Reported measurements

| composition | band gap [eV], measured |
|---|---|
| LuNdV2O8 (I41/amd, diffuse reflectance) | 3.63 |